Formula & Symmetry & System & Method & Remark & Result & experiment \\
\hline
GaB$_{2}$As$_{3}$(110) & Cmc2$_{1}$ & 10.7 Å thin film & PBEsol & - & surface energy σ 0.93 J/m^2 & - \\
C2HN3Cl4 & P21/m & - & r2SCAN+D3 & - & magnetic moment 0.00 μB/atom & - \\
MgGeAs$_{2}$ & I$\bar{4}$2d & start: r²SCAN & G₀W₀@r2SCAN & - & minimum direct band gap E$_{g}$ (G0W0 on r2SCAN) 1.69 eV; smallest vertical gap minus band gap by single-shot GW on r2SCAN orbitals 0.00 eV & - \\
LaWRu$_{4}$Ge$_{3}$ & I4mm & - & r²SCAN & - & compression modulus 172 GPa & - \\
15R-ZnS & R3m & - & r²SCAN & - & magnetic moment 0.00 μB/atom & - \\
MgI2 & Fd-3m & - & PBEsol & - & temperature coefficient of the bandgap dE_g/dT around 300 K, excluding thermal expansion -0.747 meV/K; ε$_{∞}$ (PBEsol) 4.4; static dielectric constant (PBEsol) 7.7; PBEsol mean polar optical phonon energy 29 meV & - \\
CrPd$_{3}$Co$_{2}$O$_{6}$(010) & C2/m & 8.5 Å thin film & SevenNet-0 (machine-learned potential) & - & surface energy σ 0.65 J/m^2 & - \\
ordered CdS$_{0.5}$Se$_{0.5}$ & P$\bar{6}$m2 & - & PBEsol on HSE06 bands + spin-orbit coupling & - & directionally averaged electron mobility at 300 K 665.9 cm²/Vs; basal-plane component of the electron mobility tensor at 300 K 686.5 cm²/Vs; electron mobility parallel to c at 300 K 624.5 cm²/Vs; direction-averaged hole drift mobility at 300 K 24.57 cm²/Vs; in-plane (ab) hole mobility at 300 K 34.33 cm²/Vs; hole mobility parallel to c at T = 300 K 5.053 cm²/Vs & - \\
ordered LiBr$_{0.5}$Cl$_{0.5}$ & P4/mmm & - & PBEsol & - & volumetric mass density 2.967 g/cc; mean nearest-neighbor separation 2.620 Å; average distance between Cl and its 6 nearest neighbours 2.625 Å; average distance between Br and its 6 nearest neighbours 2.625 Å & - \\
LiCoBO$_{3}$ & P$\bar{1}$ & double counting: following, kelvin: 600 & PBEsol+DMFT at 600 K, paramagnetic & - & DMFT band gap in the paramagnetic phase 4.8 eV; max. long-lived local moment m$_{z}$ (DMFT, PM phase) 2.9 Bohr magnetons; highest DMFT-calculated instantaneous local moment along the quantization axis 2.90 Bohr magnetons & - \\
WNbC$_{2}$ & Pmm2 & - & PBEsol & - & volumetric mass density 11.58 g/cc; mean nearest-neighbor separation 2.198 Å; lattice parameter along the a axis 2.843 Å; lattice constant b 2.955 Å; lattice parameter c 5.137 Å; Nb-site bond length averaged over the 6 nearest neighbours 2.251 Å & - \\
Nb & Im$\bar{3}$m & under 20 GPa pressure & RPBE & - & N(E) within ~0.2 eV of E$_{F}$ 1.322 states/eV per atom; average v$_{F}$ 6.277 10⁵ m/s & - \\
NaAlSi & P4/nmm & +2% biaxial strain in the (001) plane, other dimensions held & SevenNet-0 (machine-learned potential) & - & strain energy 4.163 meV/atom; avg. in-plane stress (+ = tension) 1.512 GPa & - \\
La$_{6}$NiI$_{10}$ & P$\bar{1}$ & - & r²SCAN & - & electronic dielectric permittivity ε$_{el}$ (r2SCAN meta-GGA) 11.30 & - \\
alpha-Gd$_{2}$S$_{3}$ & - & - & r²SCAN & - & volumetric mass density 6.12 g/cc; energy above the lowest-energy combination of other phases -39 meV/atom; cohesive energy per atom 5.74 eV atom⁻¹ & density 6.15 g/cm³ (orthorhombic) \\
LaCu2InO4 & C2/m & +2% biaxial strain in the (001) plane, other dimensions held & PBE & - & minimum optical phonon frequency ω$_{min}$ at the Γ point (imaginary modes negative) 71.75 cm-1 & - \\
LaAuIn & P$\bar{6}$2m & - & r²SCAN & - & volume 25.4 A^3/atom & volume 24.79 Å³/atom (diffraction) \\
Sb2TeSe2 & R-3m & - & r2SCAN+rVV10 & - & computed band gap E$_{g}$ 0.51 eV & - \\
CsCrO2 & I-42d & - & HSE06 & - & computed lowest direct bandgap 1.77 eV & - \\
Zr$_{2}$Ni & I4/mcm & under 6 GPa pressure & EAM (force field) & - & volume 17.0 A^3/atom & Zr2Ni (I4/mcm) at ambient pressure: volume 18.47 Å³/atom (diffraction) \\
ScCrC$_{2}$ & P6$_{3}$/mmc & - & r²SCAN & - & volume 10.4 A^3/atom & - \\
ZnCP$_{2}$ & I$\bar{4}$2d & - & r2SCAN+rVV10 & - & volumetric mass density 4.13 g/cc; energy above the lowest-energy combination of other phases 431 meV/atom; cohesive energy per atom 3.92 eV atom⁻¹ & - \\
TaB & I4$_{1}$/amd & - & PBE & - & volume 11.4 A^3/atom & TaB (Cmcm): volume 11.21 Å³/atom (diffraction) \\
CrCo$_{3}$ & Pm$\bar{3}$m & spin-restricted & PBE & - & E$_{form}$ 0.06 eV atom⁻¹ & - \\
Ta$_{3}$Ni$_{3}$BP$_{2}$ & P$\bar{6}$2m & - & PBE & - & volumetric mass density 11.70 g/cc; energy above the lowest-energy combination of other phases 150 meV/atom; cohesive energy per atom 6.35 eV atom⁻¹; DOS at the Fermi level 0.96 per eV per atom & - \\
NbMoSn & Cmcm & - & r²SCAN & - & volumetric mass density 9.41 g/cc; energy above the lowest-energy combination of other phases 126 meV/atom; cohesive energy per atom 5.08 eV atom⁻¹; DOS at the Fermi level 0.81 per eV per atom & - \\
GdBi$_{2}$O$_{4}$I & P4/mmm & - & r²SCAN & - & shear modulus 40 GPa; elastic modulus (E) 101 GPa & - \\
ScCl$_{3}$ & R$\bar{3}$ & temperature: 600, doping: 21 & r²SCAN & - & electron conductivity effective mass at n = 10²¹ cm⁻³ and 600 K 7.25 m0; complexity factor N$_{v}$*K* for n-type doping of 10²¹ carriers/cm³ at 600 K 1.0; best-axis power factor S²σ at optimal electron doping at 600 K for a relaxation time of 10 fs 35.4 μW/(cm K²); m*$_{cond}$ (p = 10²¹ cm⁻³, T = 600 K) 3.78 m0; hole complexity factor at 600 K and p = 10²¹ cm⁻³ 0.8; (S²σ)_max for hole doping along the highest-PF axis (CRTA, τ = 10 fs, T = 600 K) 25.6 μW/(cm K²) & - \\
Tl3PO4 & P63 & - & HSE06 with spin-orbit coupling & - & proportion of conduction band edge spin polarization along one axis, HSE06 hybrid functional 48 %; HSE06 spin splitting at the conduction band minimum 0.000 meV; E$_{g}$ (HSE06+SOC) 3.49 eV; valence-band-edge spin splitting calculated with HSE06 14 meV; Rashba spin-orbit coupling parameter at the bottom of the conduction band in HSE06 0.05 eV Å; overall weight of one spin axis in the CB-edge spin texture with the HSE06 hybrid functional 48 % & - \\
CsAuO & I4/mmm & - & r2SCAN+rVV10 & - & volumetric mass density 7.35 g/cc; energy above the lowest-energy combination of other phases -48 meV/atom; cohesive energy per atom 3.43 eV atom⁻¹ & CsAuO (tetragonal, KAgO type, I-4): density 7.26 g/cm³ (directly measured density) \\
AcCl$_{3}$ & P6$_{3}$/m & - & time-dependent LDA & - & main peak position of the TDDFT energy-loss function 24.7 eV & - \\
Sc2In & P63/mmc & - & vdW-DF2 & doubtful: it includes the strain energy of another functional's geometry & E$_{form}$ -0.24 eV atom⁻¹ & - \\